Compound & Space group & Case & Functional & Result & expt. \\
\hline
NaAgBe2Cl6 & C2/c & - & DFT-r2SCAN & me* (13° from a*) 0.46 m_e; conduction-band effective mass along b 0.52 m_e; effective mass of electrons at an angle of 13° to the crystallographic c axis 0.82 m_e & - \\
BaIr(PO4)2 & C2/m & - & DFT-r2SCAN & bulk modulus B0 74 GPa & - \\
Ge2MgO6Sr & C2/c & - & DFT-r2SCAN & bulk modulus B0 106 GPa & - \\
chromium nitride(011) slab & Immm & terminated by a half layer of Cr over N, from the bulk band edges & DFT-HSE06 & surface ionization potential 4.1 eV & - \\
Mo2Si & I4/mcm & - & PBEsol+DMFT at 600 K with a fixed double counting, paramagnetic & Eg (DMFT, paramagnetic) 0.0 eV; effective mass enhancement from dynamical mean-field theory 1.13; γ per formula unit (DMFT) 6.0 mJ/(mol K²); maximum root-mean-square z component of the instantaneous local moment in DMFT 1.77 μ_B; largest PM-state long-lived site magnetic moment along one axis calculated with DMFT 0.09 μ_B & - \\
AgPd2Zr & Pmmn & - & DFT-r2SCAN & Vzz(Zr) 4.53 ×10²¹ V/m²; EFG asymmetry parameter η at the Zr site 0.05; abs(CQ) for Zr 19.3 MHz; highest-frequency Zr NQR line 5.79 MHz; Vzz(Pd) -1.84 ×10²¹ V/m²; EFG asymmetry parameter η at the Pd site 0.24 & - \\
Ca2GeN & Cmcm & - & DFT-r2SCAN & C55 38.8 GPa & - \\
lutetium oxysulfide & P-3m1 & - & DFT-r2SCAN & computed smallest direct band-gap energy Eg,dir 3.57 eV & band gap 4.48 eV (powder, diffuse reflectance) \\
PbCd4Se5 & Imm2 & +1.8% shear strain between [100] and [010] & DFT-PBEsol & lowest zone-centre optic mode frequency (negative when imaginary) 16.88 cm⁻¹ & - \\
AcPaS4 & P4/mmm & - & r2SCAN+rVV10 & 1D u_rms(Ac) at 0 K 0.032 Å; 1D u_rms(Pa) at 0 K 0.030 Å; 1D u_rms(S) at 0 K 0.052 Å & - \\
AsCaCdSbSr & Cmc2_1 & - & DFT-HSE06 & formation energy from the elements -1.0 eV atom⁻¹ & - \\
Cd2CuPd5 & I4/mmm & constrained to the AgPd5Cd2 lattice & DFT-r2SCAN & computed band-gap energy 0.0 eV & - \\
La6RhBi2 & P-62m & - & r2SCAN+rVV10 & net spin moment with SOC 1.45 μB per formula unit & - \\
ScInTe3 & C2/m & - & HSEsol & total magnetic moment per atom 0.0 Bohr magnetons per atom & - \\
tetragonal copper cadmium germanium selenide & - & - & an independent-particle absorption spectrum (r2SCAN, shifted to HSE06's gap) & computed absorption onset relative to the band gap 0.02 eV; birefringence Δn at 589 nm 0.207; index of refraction at 589 nm 3.38 & - \\
AgBaSb & R3m & - & r2SCAN+rVV10 & dNN(Ag–Sb) 2.79 Å; dNN(Ba–Ag) 3.10 Å & - \\